Simulation summary

With r2SCAN, we obtain for La6N5F (C2/m, No. 12) a partial DOS of La 5d states at E_F per eV and La atom of 0.40, a partial DOS of La 4f states at E_F per eV and La atom of 0.054, a partial DOS of N 2p states at E_F per eV and N atom of 0.044 and a partial DOS of F 2p states at E_F per eV and F atom of 0.017.
With r2SCAN+rVV10, we obtain for SnCdSbP (I212121, No. 24) a principal component of the electric field gradient at the cadmium site of -4.50 ×10²¹ V/m², an asymmetry parameter of the electric field gradient at Cd of 0.19, a principal component of the electric field gradient at the tin site of -4.13 ×10²¹ V/m², an asymmetry parameter of the electric field gradient at Sn of 0.67, a principal component of the electric field gradient at the antimony site of -25.4 ×10²¹ V/m² and an asymmetry parameter of the electric field gradient at Sb of 0.72.
With PET-MAD-S 1.6 (machine-learned potential), we obtain for GaRh (P213, No. 198) (+1% isotropic strain within the (001) plane) a cell volume per atom of 14.2 Å^3/atom. Experimentally, unstrained GaRh (Pm-3m) has a volume of 13.55 Å³/atom (diffraction).
With PET-OMat-S (machine-learned potential), we obtain for Cd3MgSeTe3 (P3m1, No. 156) a bulk elastic modulus of 36 GPa.
With r2SCAN+rVV10, we obtain for SrCl2·2H2O (C2/c, No. 15) an exfoliation energy per unit area of 35.9 meV/Å^2, an exfoliation energy of 84 meV/atom, a depth of the monolayer valence band maximum below the vacuum level of 6.89 eV, a 1L electron affinity of 1.48 eV and a layer thickness d (between outermost atomic centres) of 4.25 Å.
Calculations on the (110) face of TaCsB2O6 (Pmn21, No. 31) (top layer O (out of BO2), then BO (out of BO2) and 2 O) with r2SCAN yield a surface formation energy of 0.89 J/m2.
With r2SCAN, we obtain for DyIr2Si2 (I4/mmm) an electron-phonon coupling parameter λ_ep of 0.35, a relative contribution of the three lowest phonon branches to λ of 30 %, a T_c (superconducting, no 4f moments) of 0.11 K, an anisotropic superconducting T_c neglecting 4f magnetic moments of 0.15 K, a critical temperature T_c from McMillan's formula with 4f magnetism ignored of 0.12 K and a superconducting T_c^AD with 4f magnetism ignored of 0.13 K.
Calculations on Sc2BaSi3O10 (P21/m, No. 11) with HSE06 yield a computed energy band gap of 6.84 eV.
With r2SCAN+rVV10, we obtain for NaCePdSe3 (P21/m) a mean Bader basin volume V_Bader of Na of 10.1 Å^3, a mean Bader basin volume V_Bader of Ce of 19.4 Å^3, a mean Bader basin volume V_Bader of Pd of 19.5 Å^3 and a mean Bader basin volume V_Bader of Se of 34.1 Å^3.
Calculations on rock-salt LaSb (Fm-3m) with rev-vdW-DF2 yield a cell volume per atom of 34.4 Å^3/atom. In the lab, it shows a volume of 34.17 Å³/atom (diffraction).
With r2SCAN+rVV10, we obtain for C8H7BF3K (Pca21, No. 29) an elastic modulus c44 of 2.8 GPa, an elastic modulus c55 of 5.6 GPa and an elastic modulus c66 of 4.1 GPa.
Calculations on BaPtCuZn (R3m) with HSEsol (remark: doubtful) yield a ⟨v_F⟩ of 5.681 10⁵ m/s.
With r2SCAN, we obtain for GeIrSe (P21) (at 300 K) a frequency ω at which the normalized cumulative κ_L reaches 50% of 64 cm-1 and a frequency ω at which the normalized cumulative κ_L reaches 90% of 119 cm-1.
Calculations on Pb7STe6 (C2/m, No. 12) with N12-SX yield a computed energy band gap of 1.12 eV.
Calculations on Zn3LiRb4F12 (Im-3m, No. 229) with r2SCAN yield a cell volume per atom of 13.8 Å^3/atom.
Calculations on MgSb2Te4 (R-3m, No. 166) with r2SCAN with spin–orbit coupling (remark: The undoped crystal's own electrons and holes change the coefficient by 10 μV/K or more up to 10¹⁸ per cm³ at 600 K and up to 10¹⁹ at 900 K, and the second set's often at heavier doping and lower temperature too. Those values, of which some even have their sign reversed, hang on the gap, and on giving electrons and holes the same relaxation time. r2SCAN usually makes a gap too narrow. HSE06 gives these bands a gap of 0.48 eV) yield an electrical conductivity per relaxation time σ/τ of the undoped material at 300 K of 0.00090 ×10¹⁸ per Ω m s, an electrical conductivity per relaxation time σ/τ of the undoped material at 600 K of 0.076 ×10¹⁸ per Ω m s and an electrical conductivity per relaxation time σ/τ of the undoped material at 900 K of 0.51 ×10¹⁸ per Ω m s.